DFT results

Rh4Hf3As4 in Pm | r2SCAN meta-GGA | energy above the ground-state hull: 88 meV/atom | cohesive energy (E_coh): 5.65 eV/atom | density of states at the Fermi level: 0.68 per eV per atom | bare electronic specific heat coefficient γ: 17.6 mJ/(mol K²) | ρ: 10.92 g/cm3 | formation energy with SOC: -0.888 eV/atom
Ga3CoZr2 in P63/mmc | r2SCAN meta-GGA | energy above the ground-state hull: 35 meV/atom | cohesive energy (E_coh): 4.67 eV/atom | density of states at the Fermi level: 0.40 per eV per atom | bare electronic specific heat coefficient γ: 5.64 mJ/(mol K²) | ρ: 7.71 g/cm3
Na3PdH4 in Pmn21 | r2SCAN meta-GGA | energy above the ground-state hull: 63 meV/atom | cohesive energy (E_coh): 2.33 eV/atom | density of states at the Fermi level: 0.12 per eV per atom | bare electronic specific heat coefficient γ: 2.32 mJ/(mol K²) | ρ: 2.85 g/cm3
Ni2BaN4 in Cmmm | r2SCAN meta-GGA | energy above the ground-state hull: 25 meV/atom | cohesive energy (E_coh): 4.63 eV/atom | density of states at the Fermi level: 0.19 per eV per atom | bare electronic specific heat coefficient γ: 3.22 mJ/(mol K²) | ρ: 4.95 g/cm3
Y2Co12P7 in P-6 | r2SCAN meta-GGA | energy above the ground-state hull: 0.0 meV/atom | cohesive energy (E_coh): 4.95 eV/atom | density of states at the Fermi level: 0.33 per eV per atom | bare electronic specific heat coefficient γ: 16.2 mJ/(mol K²) | ρ: 7.34 g/cm3
cubic perovskite barium ruthenium trioxide (BaRuO3) | r2SCAN meta-GGA | energy above the ground-state hull: 32 meV/atom | cohesive energy (E_coh): 5.39 eV/atom | density of states at the Fermi level: 0.24 per eV per atom | bare electronic specific heat coefficient γ: 2.90 mJ/(mol K²) | ρ: 7.32 g/cm3
Li2Cr2(HPO4)3(PO4) in P1 | r2SCAN+U | energy above the ground-state hull: 31 meV/atom | density of states at the Fermi level: 0.14 per eV per atom | bare electronic specific heat coefficient γ: 9.2 mJ/(mol K²) | ρ: 3.05 g/cm3
Al2AgIr2FeTi2 in P-4m2 | r2SCAN meta-GGA | energy above the ground-state hull: 90 meV/atom | cohesive energy (E_coh): 5.46 eV/atom | density of states at the Fermi level: 0.44 per eV per atom | bare electronic specific heat coefficient γ: 8.24 mJ/(mol K²) | ρ: 10.09 g/cm3 | formation energy with SOC: -0.660 eV/atom
Ru3MnTa4 in Pmmm | r2SCAN meta-GGA | energy above the ground-state hull: 77 meV/atom | cohesive energy (E_coh): 7.03 eV/atom | density of states at the Fermi level: 0.83 per eV per atom | bare electronic specific heat coefficient γ: 15.68 mJ/(mol K²) | ρ: 14.57 g/cm3 | formation energy with SOC: -0.301 eV/atom
Sr6MgSi2 in Immm | r2SCAN meta-GGA | energy above the ground-state hull: 69 meV/atom | cohesive energy (E_coh): 2.68 eV/atom | density of states at the Fermi level: 0.37 per eV per atom | bare electronic specific heat coefficient γ: 7.74 mJ/(mol K²) | ρ: 2.95 g/cm3
Sc2MgIr4Al in P4/mmm | r2SCAN meta-GGA | energy above the ground-state hull: 23 meV/atom | cohesive energy (E_coh): 6.17 eV/atom | density of states at the Fermi level: 0.33 per eV per atom | bare electronic specific heat coefficient γ: 6.16 mJ/(mol K²) | ρ: 12.36 g/cm3 | formation energy with SOC: -0.910 eV/atom
InRh4Y5 in P4/mmm | r2SCAN meta-GGA | energy above the ground-state hull: 18 meV/atom | cohesive energy (E_coh): 5.30 eV/atom | density of states at the Fermi level: 0.44 per eV per atom | bare electronic specific heat coefficient γ: 10.3 mJ/(mol K²) | ρ: 7.57 g/cm3
PtCoV in Cmcm | r2SCAN meta-GGA | energy above the ground-state hull: 117 meV/atom | cohesive energy (E_coh): 5.36 eV/atom | density of states at the Fermi level: 0.90 per eV per atom | bare electronic specific heat coefficient γ: 6.36 mJ/(mol K²) | ρ: 12.81 g/cm3 | formation energy with SOC: -0.333 eV/atom
NiLaSi in P63/mmc | r2SCAN meta-GGA | energy above the ground-state hull: 33 meV/atom | cohesive energy (E_coh): 5.14 eV/atom | density of states at the Fermi level: 0.89 per eV per atom | bare electronic specific heat coefficient γ: 6.33 mJ/(mol K²) | ρ: 6.07 g/cm3 [measured: NiLaSi (I41md): Sommerfeld coefficient = 8.88 mJ/(mol K²) (from the normal-state heat capacity, on a polycrystal)]
IrLa2Ca2 in P4/mmm | r2SCAN meta-GGA | energy above the ground-state hull: 33 meV/atom | cohesive energy (E_coh): 4.21 eV/atom | density of states at the Fermi level: 0.74 per eV per atom | bare electronic specific heat coefficient γ: 8.70 mJ/(mol K²) | ρ: 4.93 g/cm3 | formation energy with SOC: -0.359 eV/atom
InAg3Cu in P-1 | r2SCAN meta-GGA | energy above the ground-state hull: 64 meV/atom | cohesive energy (E_coh): 2.96 eV/atom | density of states at the Fermi level: 0.26 per eV per atom | bare electronic specific heat coefficient γ: 3.10 mJ/(mol K²) | ρ: 9.78 g/cm3
ZnSc3 in P63/mmc | r2SCAN meta-GGA | energy above the ground-state hull: 85 meV/atom | cohesive energy (E_coh): 3.53 eV/atom | density of states at the Fermi level: 0.78 per eV per atom | bare electronic specific heat coefficient γ: 7.32 mJ/(mol K²) | ρ: 3.91 g/cm3
FeSi-type rhodium monosilicide (RhSi) | r2SCAN meta-GGA | energy above the ground-state hull: 39 meV/atom | cohesive energy (E_coh): 5.86 eV/atom | density of states at the Fermi level: 0.12 per eV per atom | bare electronic specific heat coefficient γ: 0.56 mJ/(mol K²) | ρ: 8.48 g/cm3 [measured: density = 8.51 g/cm³ (cubic)]
SrZn4Ge3 in P4/mmm | r2SCAN meta-GGA | energy above the ground-state hull: 42 meV/atom | cohesive energy (E_coh): 2.66 eV/atom | density of states at the Fermi level: 0.21 per eV per atom | bare electronic specific heat coefficient γ: 3.92 mJ/(mol K²) | ρ: 6.12 g/cm3
Hf3Co2Ga4 in P-6 | r2SCAN meta-GGA | energy above the ground-state hull: 0.0 meV/atom | cohesive energy (E_coh): 4.96 eV/atom | density of states at the Fermi level: 0.36 per eV per atom | bare electronic specific heat coefficient γ: 7.56 mJ/(mol K²) | ρ: 10.96 g/cm3 | formation energy with SOC: -0.533 eV/atom
CeLaN2 in R-3m | r2SCAN meta-GGA | energy above the ground-state hull: 0.0 meV/atom | cohesive energy (E_coh): 5.99 eV/atom | density of states at the Fermi level: 0.57 per eV per atom | bare electronic specific heat coefficient γ: 5.36 mJ/(mol K²) | ρ: 7.35 g/cm3
Al3Ag7Sr2 in P2/m | r2SCAN meta-GGA | energy above the ground-state hull: 13 meV/atom | cohesive energy (E_coh): 3.12 eV/atom | density of states at the Fermi level: 0.42 per eV per atom | bare electronic specific heat coefficient γ: 11.8 mJ/(mol K²) | ρ: 6.71 g/cm3
Zn4LaBa in Imm2 | r2SCAN meta-GGA | energy above the ground-state hull: 50 meV/atom | cohesive energy (E_coh): 2.25 eV/atom | density of states at the Fermi level: 0.73 per eV per atom | bare electronic specific heat coefficient γ: 10.26 mJ/(mol K²) | ρ: 6.14 g/cm3
Rh5ZrP in P4/mmm | r2SCAN meta-GGA | energy above the ground-state hull: 14 meV/atom | cohesive energy (E_coh): 5.95 eV/atom | density of states at the Fermi level: 0.53 per eV per atom | bare electronic specific heat coefficient γ: 8.82 mJ/(mol K²) | ρ: 10.28 g/cm3
ZnAu3Ag4 in C2/m | r2SCAN meta-GGA | energy above the ground-state hull: 47 meV/atom | cohesive energy (E_coh): 2.97 eV/atom | density of states at the Fermi level: 0.26 per eV per atom | bare electronic specific heat coefficient γ: 4.96 mJ/(mol K²) | ρ: 13.3 g/cm3 | formation energy with SOC: -0.065 eV/atom
FeNi6Al in P4/mmm | r2SCAN meta-GGA | energy above the ground-state hull: 1 meV/atom | cohesive energy (E_coh): 4.80 eV/atom | density of states at the Fermi level: 0.48 per eV per atom | bare electronic specific heat coefficient γ: 9.04 mJ/(mol K²) | ρ: 8.27 g/cm3
CaSr2Si2 in Immm | r2SCAN meta-GGA | energy above the ground-state hull: 94 meV/atom | cohesive energy (E_coh): 3.46 eV/atom | density of states at the Fermi level: 0.13 per eV per atom | bare electronic specific heat coefficient γ: 1.50 mJ/(mol K²) | ρ: 3.07 g/cm3
LaZrTe3 in C2/m | r2SCAN+rVV10 | energy above the ground-state hull: 64 meV/atom | cohesive energy (E_coh): 4.96 eV/atom | density of states at the Fermi level: 0.26 per eV per atom | bare electronic specific heat coefficient γ: 3.05 mJ/(mol K²) | ρ: 6.54 g/cm3 | formation energy with SOC: -1.411 eV/atom
Au3GeBi in Imma | r2SCAN meta-GGA | energy above the ground-state hull: 77 meV/atom | cohesive energy (E_coh): 3.21 eV/atom | density of states at the Fermi level: 0.32 per eV per atom | bare electronic specific heat coefficient γ: 3.70 mJ/(mol K²) | ρ: 13.28 g/cm3 | formation energy with SOC: 0.082 eV/atom
AgCuPdMg in F-43m | r2SCAN meta-GGA | energy above the ground-state hull: 107 meV/atom | cohesive energy (E_coh): 3.40 eV/atom | density of states at the Fermi level: 0.32 per eV per atom | bare electronic specific heat coefficient γ: 3.04 mJ/(mol K²) | ρ: 8.35 g/cm3
PtNiSc2 in P4/mmm | r2SCAN meta-GGA | energy above the ground-state hull: 17 meV/atom | cohesive energy (E_coh): 5.49 eV/atom | density of states at the Fermi level: 0.60 per eV per atom | bare electronic specific heat coefficient γ: 5.68 mJ/(mol K²) | ρ: 8.55 g/cm3 | formation energy with SOC: -0.876 eV/atom
Rh5Mo4V in Pmmm | r2SCAN meta-GGA | energy above the ground-state hull: 24 meV/atom | cohesive energy (E_coh): 5.66 eV/atom | density of states at the Fermi level: 0.61 per eV per atom | bare electronic specific heat coefficient γ: 14.4 mJ/(mol K²) | ρ: 11.04 g/cm3